[DFT (r2SCAN)] LiSbS2 in R-3: distance to the convex hull = 16 meV/atom, cohesive energy of the solid = 3.28 eV atom⁻¹, ρ_calc = 3.60 g/cm3, SOC-corrected formation energy = -0.766 eV atom⁻¹
[r²SCAN+U+rVV10 shifted to the HSE06 gap] NiSnF4 in C2: long-wavelength refractive index = 1.80, ion-clamped dielectric constant = 3.23, refractive index n (λ = 589 nm) = 1.85, static electronic birefringence = 0.135, Δn at 589 nm = 0.181, reciprocal dispersive power = 20
[r²SCAN+rVV10] PtTeIBr in P21/m: mean atomic volume = 27.8 Å³/atom
[DFT (r2SCAN)] Hf2IrGa2 in P4/mnc: Im ε_inter at ħω = 0.5 eV = 22, Im ε_inter at ħω = 0.75 eV = 22, Im ε_inter at ħω = 1 eV = 22, Im ε_inter at ħω = 1.25 eV = 25, Im ε_inter at ħω = 1.5 eV = 26, Im ε_inter at ħω = 2 eV = 22
[DFT (r2SCAN)] Y4CuIn in P21/m: unscreened free-carrier plasma energy ħω_p = 1.72 eV, lowest principal unscreened plasma frequency = 1.54 eV, lowest plasmon frequency = 11.98 eV, −ε′/ε″ (633 nm) = 0.11, solar absorptivity of the opaque material = 45 %, visible light transmittance of a 10 nm film = 30 %
[r²SCAN+rVV10 with HSE06 band edges] Ir(111) on YTaO4(010) (M′-fergusonite structure): n-type barrier height = 1.61 eV
[r²SCAN+U] Sr2FePtO6 in P21/c: magnitude of ms(Fe) with SOC = 3.93 μB, magnitude of ms(Pt) with SOC = 0.31 μB, magnitude of ms(O) with SOC = 0.16 μB, spin contribution to the total magnetic moment with SOC = 5.64 μB per formula unit
[DFT (r2SCAN)] CaCu6Al5 in Fddd: unscreened free-carrier plasma energy ħω_p = 3.96 eV, lowest principal unscreened plasma frequency = 3.22 eV, lowest plasmon frequency = 15.19 eV, −ε′/ε″ (633 nm) = 0.22, solar absorptivity of the opaque material = 35 %, visible light transmittance of a 10 nm film = 18 %
[DFT-LDA] A-type Y2O3 in P-3m1, -3% uniaxial strain along [11-20]: direction-averaged hole mass mh (harmonic mean) = 0.888 m0
[DFT (r2SCAN)] Rh2Pt in P-3m1: η of the EFG at Rh = 0.00
[r²SCAN+U+rVV10] TlMn2SbCl8 in C2/m: electric field gradient Vzz at Sb = -0.74 ×10²¹ V/m², η of the EFG at Sb = 0.63, absolute value of eQV_zz/h at the antimony nucleus = 9.69 MHz, position of the highest-frequency peak in the antimony NQR spectrum = 2.73 MHz
[DFT (PBEsol)] MnSO4 in Cmcm: cell parameter a = 5.282 Å, unit-cell parameter b = 8.076 Å, c-axis lattice parameter = 6.739 Å [expt.: a = 5.267, b = 8.046, c = 6.848 Å (diffraction, on the paper's own axes)]